DFT results

formula  space group  case  method  remark  result  lab value
PdRhTe$_{4}$  P2/m  -  r2SCAN+rVV10  -  distance to the convex hull 3 meV per atom; crystal binding energy relative to isolated atoms 3.79 eV atom⁻¹; density of states at the Fermi level 0.33 per eV per atom; band-structure Sommerfeld coefficient γ$_{band}$ 4.62 mJ/(mol K²); density ρ 8.19 g/cm3; formation enthalpy with spin-orbit coupling -0.409 eV atom⁻¹  -
AuSb2As  R-3m  -  r²SCAN  -  distance to the convex hull 60 meV per atom; crystal binding energy relative to isolated atoms 2.83 eV atom⁻¹; density of states at the Fermi level 0.43 per eV per atom; band-structure Sommerfeld coefficient γ$_{band}$ 4.00 mJ/(mol K²); density ρ 9.07 g/cm3; formation enthalpy with spin-orbit coupling 0.014 eV atom⁻¹  -
Sc$_{5}$MgAl$_{4}$  P4/mmm  -  r²SCAN  -  distance to the convex hull 20 meV per atom; crystal binding energy relative to isolated atoms 4.01 eV atom⁻¹; density of states at the Fermi level 0.48 per eV per atom; band-structure Sommerfeld coefficient γ$_{band}$ 11.3 mJ/(mol K²); density ρ 2.98 g/cm3  -
ZrCr$_{3}$Al$_{2}$C$_{2}$  P3m1  -  PBEsol+DMFT  -  electronic specific heat coefficient 15.688 mJ/(mol K²)  -
Zr$_{2}$VN$_{3}$  Amm2  -  PBEsol+DMFT  -  electronic specific heat coefficient 10.782 mJ/(mol K²)  -
Y3Au2Al9  Immm  -  r²SCAN  -  distance to the convex hull 36 meV per atom; crystal binding energy relative to isolated atoms 4.24 eV atom⁻¹; density of states at the Fermi level 0.24 per eV per atom; band-structure Sommerfeld coefficient γ$_{band}$ 8.0 mJ/(mol K²); density ρ 5.61 g/cm3; formation enthalpy with spin-orbit coupling -0.575 eV atom⁻¹  -
Mg$_{5}$HfIn$_{6}$  Immm  -  r²SCAN  -  distance to the convex hull 27 meV per atom; crystal binding energy relative to isolated atoms 2.58 eV atom⁻¹; density of states at the Fermi level 0.40 per eV per atom; band-structure Sommerfeld coefficient γ$_{band}$ 11.4 mJ/(mol K²); density ρ 6.19 g/cm3; formation enthalpy with spin-orbit coupling -0.144 eV atom⁻¹  -
Hf3Zr3AlSb2  P-62m  -  r²SCAN  -  distance to the convex hull 95 meV per atom; crystal binding energy relative to isolated atoms 5.53 eV atom⁻¹; density of states at the Fermi level 0.27 per eV per atom; band-structure Sommerfeld coefficient γ$_{band}$ 5.67 mJ/(mol K²); density ρ 9.12 g/cm3; formation enthalpy with spin-orbit coupling -0.546 eV atom⁻¹  -
Y$_{2}$Al$_{3}$  Immm  -  r²SCAN  -  distance to the convex hull 71 meV per atom; crystal binding energy relative to isolated atoms 4.27 eV atom⁻¹; density of states at the Fermi level 0.58 per eV per atom; band-structure Sommerfeld coefficient γ$_{band}$ 6.90 mJ/(mol K²); density ρ 3.77 g/cm3  -
RhCu2Al4  Cmmm  -  r²SCAN  -  distance to the convex hull 0.0 meV per atom; crystal binding energy relative to isolated atoms 4.48 eV atom⁻¹; density of states at the Fermi level 0.24 per eV per atom; band-structure Sommerfeld coefficient γ$_{band}$ 3.92 mJ/(mol K²); density ρ 5.63 g/cm3  -
CoPd  Pmma  +3% biaxial strain in the (001) plane  PBEsol+DMFT  doubtful: the run may have ended in a false, metastable or unconverged electronic or spin state  electronic specific heat coefficient 84.36 mJ/(mol K²)  -
Na$_{2}$ZrTeO$_{6}$  P2$_{1}$/c  element: Zr  harmonic phonons in HSE06 (as a correction to r2SCAN's)  -  upper-to-lower edge frequency ratio of the lowest phonon band gap (HSE06, 1 if no gap) 1.2; ZPE (HSE06) 64.9 meV per atom; phonon entropy at 298 K calculated with the HSE06 hybrid functional 200 J/(mol K); isochoric phonon heat capacity at 298 K (harmonic, HSE06 hybrid functional) 193 J/(mol K); mean vibration frequency ⟨ω⟩ of zirconium atoms at the HSE06 level 236 cm⁻¹; HSE06-calculated mean force constant of the zirconium sublattice 368 N/m  -
V$_{2}$AuAl  I4/mmm  -  r²SCAN  -  distance to the convex hull 0.0 meV per atom; crystal binding energy relative to isolated atoms 4.46 eV atom⁻¹; density of states at the Fermi level 0.49 per eV per atom; band-structure Sommerfeld coefficient γ$_{band}$ 4.60 mJ/(mol K²); density ρ 9.10 g/cm3; formation enthalpy with spin-orbit coupling -0.396 eV atom⁻¹  -
NaVSi$_{2}$O$_{6}$ pyroxene  -  -  r2SCAN+U  -  isochoric heat capacity C$_{V}$ at T = 50 K 14 J/(mol K); isochoric heat capacity C$_{V}$ at T = 100 K 55 J/(mol K); isochoric heat capacity C$_{V}$ at T = 200 K 124 J/(mol K); isochoric heat capacity C$_{V}$ at T = 298 K 165 J/(mol K); isochoric heat capacity C$_{V}$ at T = 600 K 218 J/(mol K); isochoric heat capacity C$_{V}$ at T = 1000 K 237 J/(mol K)  -
LiNbO3-type magnesium titanate (MgTiO3)  -  -  r²SCAN  -  isochoric heat capacity C$_{V}$ at T = 50 K 4.5 J/(mol K); isochoric heat capacity C$_{V}$ at T = 100 K 25.5 J/(mol K); isochoric heat capacity C$_{V}$ at T = 200 K 68.0 J/(mol K); isochoric heat capacity C$_{V}$ at T = 298 K 91.0 J/(mol K); isochoric heat capacity C$_{V}$ at T = 600 K 114.5 J/(mol K); isochoric heat capacity C$_{V}$ at T = 1000 K 121.0 J/(mol K)  MgTiO3 (geikielite, R-3): heat capacity = 91.9 J/(mol K) (298.15 K)
BaCoPuSe$_{3}$  Cmcm  -  r2SCAN+rVV10  -  distance to the convex hull 35 meV per atom; crystal binding energy relative to isolated atoms 4.80 eV atom⁻¹; density of states at the Fermi level 0.04 per eV per atom; band-structure Sommerfeld coefficient γ$_{band}$ 0.54 mJ/(mol K²); density ρ 7.12 g/cm3; formation enthalpy with spin-orbit coupling -1.608 eV atom⁻¹  -
TiAg$_{5}$  P4/mmm  -  PBEsol+DMFT  -  electronic specific heat coefficient 14.766 mJ/(mol K²)  -
α-Zr$_{2}$N$_{2}$S  -  -  r²SCAN  -  isochoric heat capacity C$_{V}$ at T = 50 K 11.5 J/(mol K); isochoric heat capacity C$_{V}$ at T = 100 K 40.5 J/(mol K); isochoric heat capacity C$_{V}$ at T = 200 K 78.0 J/(mol K); isochoric heat capacity C$_{V}$ at T = 298 K 97.0 J/(mol K); isochoric heat capacity C$_{V}$ at T = 600 K 116.5 J/(mol K); isochoric heat capacity C$_{V}$ at T = 1000 K 121.5 J/(mol K)  -
BaGaTaO$_{5}$  C2/c  -  r²SCAN  -  entropy of lattice vibrations at 50 K 16.8 J/(mol K); entropy of lattice vibrations at 100 K 49.6 J/(mol K); entropy of lattice vibrations at 200 K 117.6 J/(mol K); entropy of lattice vibrations at 298 K 174.4 J/(mol K); entropy of lattice vibrations at 600 K 295.2 J/(mol K); entropy of lattice vibrations at 1000 K 392.0 J/(mol K)  -
bismuth sulfide (Bi2S3)  R$\bar{3}$m  temperature: 300  self-consistent phonons (a learned potential corrected by r2SCAN+D4, on DFT's structure as the potential relaxed it when warm)  -  vibrational entropy at 300 K from SCPH with an r2SCAN-corrected machine-learning potential 192.0 J/(mol K); temperature above which the structure is dynamically stable by SCPH with a machine-learning potential corrected to r2SCAN 0.0 K; lattice anharmonicity σ at 300 K (SCPH with an r²SCAN-corrected force field, zero-point effects omitted) 0.27  Bi2S3 (bismuthinite, Pnma): standard entropy = 200.4 J/(mol K) (298 K)
Sc$_{5}$Si$_{2}$Se$_{2}$  Cmce  -  r²SCAN  -  distance to the convex hull 34 meV per atom; crystal binding energy relative to isolated atoms 5.09 eV atom⁻¹; density of states at the Fermi level 0.57 per eV per atom; band-structure Sommerfeld coefficient γ$_{band}$ 12.15 mJ/(mol K²); density ρ 4.20 g/cm3  -
platinum digermanide (PtGe2)  Pnnm  -  r2SCAN, quasi-harmonic to first order, at constant pressure, with the electrons' part, if any  -  constant-pressure heat capacity C$_{p}$ at 300 K computed with the r2SCAN functional 74.1 J/(mol K)  -
YRu$_{2}$Hg$_{3}$  P6/mmm  on the lattice of YRu2Zn3  PBEsol+DMFT  -  electronic specific heat coefficient 23.658 mJ/(mol K²)  -
B35 iron germanide (10$\bar{1}$1) (FeGe)  -  4.8 Å film  PBEsol+DMFT  -  electronic specific heat coefficient 31.88 mJ/(mol K²)  -
MnCrSnO$_{6}$  P4$_{2}$nm  -  r2SCAN+U  -  isochoric heat capacity C$_{V}$ at T = 50 K 11.7 J/(mol K); isochoric heat capacity C$_{V}$ at T = 100 K 48.6 J/(mol K); isochoric heat capacity C$_{V}$ at T = 200 K 119.7 J/(mol K); isochoric heat capacity C$_{V}$ at T = 298 K 161.1 J/(mol K); isochoric heat capacity C$_{V}$ at T = 600 K 204.3 J/(mol K); isochoric heat capacity C$_{V}$ at T = 1000 K 216.9 J/(mol K)  -
LaCo$_{4}$Ga$_{8}$  I4/mmm  -  r²SCAN  -  distance to the convex hull 76 meV per atom; crystal binding energy relative to isolated atoms 3.77 eV atom⁻¹; density of states at the Fermi level 0.52 per eV per atom; band-structure Sommerfeld coefficient γ$_{band}$ 15.9 mJ/(mol K²); density ρ 7.97 g/cm3  -
PuNi3-type GdCo$_{3}$  -  -  r²SCAN  -  distance to the convex hull 0.0 meV per atom; crystal binding energy relative to isolated atoms 4.63 eV atom⁻¹; density of states at the Fermi level 0.78 per eV per atom; band-structure Sommerfeld coefficient γ$_{band}$ 7.36 mJ/(mol K²); density ρ 9.33 g/cm3  density = 9.26 g/cm³
CrSi  P213  -1.5% biaxial strain in the (110) plane  PBEsol+DMFT  -  electronic specific heat coefficient 8.582 mJ/(mol K²)  -
BaCeAu$_{2}$Sn$_{2}$  P$\bar{3}$m1  -  r²SCAN  -  crystal binding energy relative to isolated atoms 4.08 eV atom⁻¹; density of states at the Fermi level 0.47 per eV per atom; band-structure Sommerfeld coefficient γ$_{band}$ 6.60 mJ/(mol K²); density ρ 8.90 g/cm3; formation enthalpy with spin-orbit coupling -0.858 eV atom⁻¹  -
perovskite BaZrS3  Pnma  element: Ba  r2SCAN, harmonic  -  upper edge divided by lower edge of the lowest-frequency gap in the r2SCAN phonon spectrum (set to 1 without a gap) 1.08; DFT-r2SCAN zero point energy 31.9 meV per atom; phonon entropy at 298 K calculated with r2SCAN 174.5 J/(mol K); r2SCAN Ba-projected mean phonon frequency ⟨ω⟩ 74 cm⁻¹; average force constant of the Ba atoms from the r2SCAN meta-GGA 56 N/m; 1D u$_{rms}$(Ba) at 0 K (r2SCAN) 0.044 Å  standard entropy = 173.4 J/(mol K) (powder, 298.15 K, low-temperature calorimetry)
Ba$_{3}$B$_{2}$S$_{6}$  C2/c  -  r2SCAN+rVV10  -  isochoric heat capacity C$_{V}$ at T = 50 K 80 J/(mol K); isochoric heat capacity C$_{V}$ at T = 100 K 148 J/(mol K); isochoric heat capacity C$_{V}$ at T = 200 K 205 J/(mol K); isochoric heat capacity C$_{V}$ at T = 298 K 231 J/(mol K); isochoric heat capacity C$_{V}$ at T = 600 K 260 J/(mol K); isochoric heat capacity C$_{V}$ at T = 1000 K 268 J/(mol K)  -
Au3In with Pt on 2 of 18 Au sites and Al on 3 of 6 In sites  -  -  r²SCAN  it fails the test of stability  relative formation volume -1.52 %; formation enthalpy -0.233 eV/atom; energy relative to competing phases 0.067 eV/atom  -